| Compound | Symmetry | System | Method | Remark | V/N [Å³ per atom] | experiment |
|---|---|---|---|---|---|---|
| O<sub>6</sub>PbTaTi | P-31c | - | r2SCAN | - | 13 | - |
| Au<sub>6</sub>Mg<sub>5</sub>Sc | Immm | - | r2SCAN | - | 18 | - |
| NdRh2P2 | P4/nmm | - | r2SCAN | - | 16 | - |
| α-elemental tin | - | (110) biaxial strain, ε = +0.5% | PBEsol | - | 35 | unstrained Sn (Fd-3m): volume 34.19 Å³/atom (diffraction) |
| Hg<sub>2</sub>STe | I-42d | - | PBEsol | - | 30 | - |
| BiHMgPb | P4/nmm | - | LDA | - | 22 | - |
| Sr<sub>3</sub>Zn | P4/mmm | (001) biaxial strain, ε = +3% | PBEsol | - | 41 | - |
| AgInRh<sub>2</sub> | P4/mmm | - | PET-OMat-S (machine-learned potential) | - | 16 | - |
| As<sub>2</sub>S<sub>5</sub>Tl<sub>4</sub> | Cm | - | HSE06+D3 | - | 26 | - |
| LaY2Sn | P4mm | - | PBEsol | - | 29 | - |
| NaErP2S6 | P-1 | - | r2SCAN | - | 22 | - |
| AlMo<sub>3</sub>V<sub>3</sub> | P-1 | - | PBEsol | - | 14 | - |
| AgGa<sub>3</sub>Ti<sub>4</sub> | P4/mmm | - | SCAN+rVV10 | doubtful: the cell may not be fully relaxed | 16 | - |
| anatase titanium(IV) oxide | - | (100) biaxial strain, ε = -2% | GFN1-xTB (tight binding) | - | 10 | unstrained TiO2 (I41/amd): volume 11.17 Å³/atom (diffraction) |
| Nd<sub>3</sub>PS<sub>2</sub> | Immm | - | r2SCAN | - | 24 | - |
| HfS<sub>4</sub>Sn | P3m1 | under uniaxial strain of +4.5% in the [1-100] direction | HSE06+D3 | - | 24 | - |
| Ca<sub>3</sub>InN | Pm-3m | - | rev-vdW-DF2 | - | 24 | - |
| InTe<sub>4</sub>Y<sub>2</sub> | P-3m1 | spin-unpolarized | vdW-DF3-opt2 | - | 33 | - |
| C<sub>3</sub>V<sub>2</sub>Zr<sub>2</sub> | R-3m | - | r2SCAN | - | 12 | - |
| Cu<sub>2</sub>Te<sub>4</sub>VY | P2/m | - | HSE06 | - | 27 | - |
| ErHOSe | P2<sub>1</sub>/m | - | r2SCAN+rVV10 | - | 16 | - |
| Nd3IrSi2 | Pnma | - | r2SCAN | - | 25 | - |
| NiSc<sub>5</sub> | C2/m | at 8 GPa | PBEsol | - | 19 | - |
| CsGeAsTe3 | P21/m | - | r2SCAN+rVV10 | - | 35 | - |